{"formula": "thortveitite-type scandium pyrogermanate", "xc": "r2SCAN shifted to the HSE06 gap", "refractive index extrapolated to infinite wavelength": 1.82, "ε∞": 3.32, "optical constant n at 589 nm": 1.85, "optical anisotropy Δn in the long-wavelength limit": 0.042, "birefringence (λ = 589 nm)": 0.045, "constringence": 47, "expt.": "refractive index 1.847"}
{"formula": "tolovkite (IrSbS)", "sg": "P213, No. 198", "xc": "DFT-PBEsol", "Poisson's ratio from the Hill-averaged bulk and shear moduli": 0.254, "longitudinal sound velocity vl (polycrystalline) [km/s]": 5.243, "polycrystalline transverse sound velocity [km/s]": 3.010, "θD from elastic constants [K]": 378.1}
{"formula": "magnesium gallium vanadium oxide MgGaVO4", "sg": "Imma, No. 74", "xc": "hybrid DFT (HSE06)", "ε∞": 3.82, "refractive index (RI)": 1.96, "Δn": 0.065, "reflectance R (hν < Eg)": 0.105, "optical polarizability [Å³ per formula unit]": 8.34}
{"formula": "HfMn3Pd12 intermetallic", "sg": "P4/mmm, No. 123", "xc": "DFT (r2SCAN)", "computed Eg (with SOC) [eV]": 0.00}
{"formula": "chalcopyrite SnMgAs2", "case": "antisite arsenic on the tin sublattice", "xc": "r2SCAN+rVV10 with HSE06 band edges", "number of singly occupied orbitals in the +1 charge state": 0.00, "number of singly occupied orbitals in the 0 charge state": 1, "number of singly occupied orbitals in the -1 charge state": 0.00}
{"formula": "tribarium silicate (Ba3SiO5)", "sg": "P-43m, No. 215", "case": "holes", "xc": "r2SCAN+SOC", "S (300 K, doping 1e+18 cm⁻³) [μV/K]": 768, "S (300 K, doping 1e+19 cm⁻³) [μV/K]": 570, "S (300 K, doping 1e+20 cm⁻³) [μV/K]": 372, "S (300 K, doping 1e+21 cm⁻³) [μV/K]": 181}
{"formula": "NaBiWO8S", "sg": "I-4, No. 82", "xc": "DFT (r2SCAN)", "energy above the convex hull [meV per atom]": 20, "cohesive energy (E_coh) [eV atom⁻¹]": 4.97, "crystal density [g/cm³]": 6.30, "formation energy with SOC [eV atom⁻¹]": -1.834}
{"formula": "Ga3CuAs2Se2", "sg": "P-4m2, No. 115", "case": "magnesium on the copper site, optimal growth conditions for forming the defect", "xc": "r2SCAN with HSE06 band edges", "ΔEf(q = +1) with the Fermi energy at the VBM [eV]": -0.21, "ΔEf(q = 0) with the Fermi energy at the VBM [eV]": 0.76}
{"formula": "CuRhF5", "sg": "C2/c", "xc": "hybrid DFT (HSE06)", "maximum absolute local magnetic moment on Cu (atomic-sphere integration) [Bohr magnetons]": 0.82}
{"formula": "nickel cobalt sulfide NiCo5S8", "sg": "F-43m, No. 216", "xc": "DFT (r2SCAN)", "nearest-neighbour Ni–S distance [Å]": 2.19, "nearest-neighbour Co–S distance [Å]": 2.21}
{"formula": "AgAuAl", "sg": "Cmcm", "xc": "DFT (r2SCAN)", "interband imaginary permittivity ε″ at 3 eV": 10, "interband imaginary permittivity ε″ at 5 eV": 3.3}
{"formula": "copper platinum antimonide CuPtSb", "sg": "F-43m, No. 216", "case": "neutral platinum vacancy, 24 atoms per supercell, pure elements as reference", "xc": "DFT-PBEsol", "formation energy [eV]": 1.1}
{"formula": "Bi2Se3", "sg": "R-3c", "case": "(0001) surface, 6.5 Å film", "xc": "hybrid DFT (HSE06)", "computed energy band gap [eV]": 1.5, "expt.": "bulk Bi2Se3 (tetradymite, R-3m): band gap 0.27 eV (298 K)"}
{"formula": "Y5Mg4Ag", "sg": "P4/mmm", "xc": "DFT (r2SCAN)", "(ρλ)_max (worst transport axis) [×10⁻¹⁶ Ω m²]": 20.4, "spin polarization P of the electric current [%]": -3}
{"formula": "strontium copper arsenide SrCu4As2", "sg": "R-3m, No. 166", "case": "(0001) facet", "xc": "DFT-PBEsol", "surface energy σ [J m-2]": 1.0}
{"formula": "MnRhSn intermetallic", "sg": "P63/mmc, No. 194", "xc": "DFT (r2SCAN)", "formation energy [eV atom⁻¹]": -0.4}
{"formula": "gallium aluminum chromium fluoride GaAlCrF6", "sg": "C2, No. 5", "xc": "r2SCAN+U and HSE06", "low-frequency dielectric constant": 12}
{"formula": "Ti3Ca4Sr4Ge5O24", "sg": "P1, No. 1", "xc": "DFT (r2SCAN)", "magnetic moment per atom [μB per atom]": 0.0}
{"formula": "CuCr2O4", "sg": "I41/amd", "case": "double counting: fixed, kelvin: 600", "xc": "r2SCAN+DMFT at 600 K with a fixed double counting, paramagnetic", "largest long-lived local moment of the paramagnet along a single axis from dynamical mean-field theory [Bohr magnetons]": 2.86}
{"formula": "yttrium copper telluride YCuTe2", "sg": "P3m1, No. 156", "case": "zirconium on the yttrium site", "xc": "r2SCAN+rVV10 with HSE06 band edges", "number of singly occupied orbitals in the +1 charge state": 0.00, "number of singly occupied orbitals in the 0 charge state": 1}
{"formula": "VNiPd intermetallic", "sg": "Pmmm, No. 47", "xc": "DFT (r2SCAN)", "(ρλ)_max (worst transport axis) [×10⁻¹⁶ Ω m²]": 33.9}
{"formula": "calcium cobalt aluminum germanide Ca2CoAl4Ge2", "sg": "I4/mmm, No. 139", "xc": "DFT (r2SCAN)", "ωp [eV]": 3.0, "RMS Fermi speed [×10⁶ m/s]": 0.52, "electron–phonon coupling-weighted log-average phonon energy ħω_log [meV]": 24, "Allen–Dynes root-mean-square phonon frequency ω2 [meV]": 29, "EPC constant λ × second moment of the phonon energy ⟨ω²⟩ [meV²]": 220, "phonon energy at 50% of the integrated e-ph coupling strength λ [meV]": 26}
{"formula": "barium strontium rhenium oxide Ba2SrReO6", "sg": "R-3, No. 148", "xc": "DFT (r2SCAN)", "site-resolved magnetic moment (Re) [Bohr magnetons]": 0.44}
{"formula": "Fe5Pd7", "sg": "C2/m", "xc": "DFT (r2SCAN)", "atomic volume [Å^3/atom]": 14}
{"formula": "K2CuP4O12", "sg": "Cc", "xc": "DFT (r2SCAN)", "nearest-neighbour P–O distance [Å]": 1.47, "nearest-neighbour Cu–O distance [Å]": 1.94, "nearest-neighbour K–O distance [Å]": 2.64}
{"formula": "tungsten gallium phosphide WGaP", "sg": "C2, No. 5", "xc": "DFT (r2SCAN)", "density of states N(E) averaged over approximately EF ± 0.2 eV [states/eV per atom]": 0.269}
{"formula": "TlMnScF6", "sg": "P312", "xc": "r2SCAN+U", "hole effective mass in the ab plane [m0]": 8.5, "m*h,∥c [m0]": 5.3}
{"formula": "V5W4Zn intermetallic", "sg": "P4/mmm, No. 123", "xc": "DFT (r2SCAN)", "lightness in the CIE L*a*b* color space": 79, "redness (a*)": 2, "b* value": 2, "C*ab": 3}
{"formula": "cesium potassium cadmium hydride CsK2CdH5", "sg": "I4/mcm, No. 140", "xc": "r2SCAN+SOC", "r²SCAN bandgap including SOC [eV]": 3.26}
{"formula": "NiAs-type titanium monosulfide", "xc": "PET-MAD-S 1.6 (machine-learned potential)", "atomic volume [Å^3/atom]": 15, "expt.": "volume 15.18 Å³/atom (diffraction)"}
{"formula": "thallium gallium neptunium oxide Tl2GaNp3O12", "sg": "C2/m, No. 12", "xc": "DFT (r2SCAN)", "energy above the convex hull [meV per atom]": 75, "cohesive energy (E_coh) [eV atom⁻¹]": 5.41, "crystal density [g/cm³]": 7.41, "formation energy with SOC [eV atom⁻¹]": -2.431}
{"formula": "Ni(111) coating on NaTaO3(120)", "xc": "r2SCAN+rVV10", "remark": "this method failed a lab check: a work of adhesion's change between two substrates", "W_sep [J m-2]": 1.11, "work of adhesion (lesser of the work of separation and twice the metal surface energy) [J m-2]": 1.11, "wetting angle θ [degrees]": 123}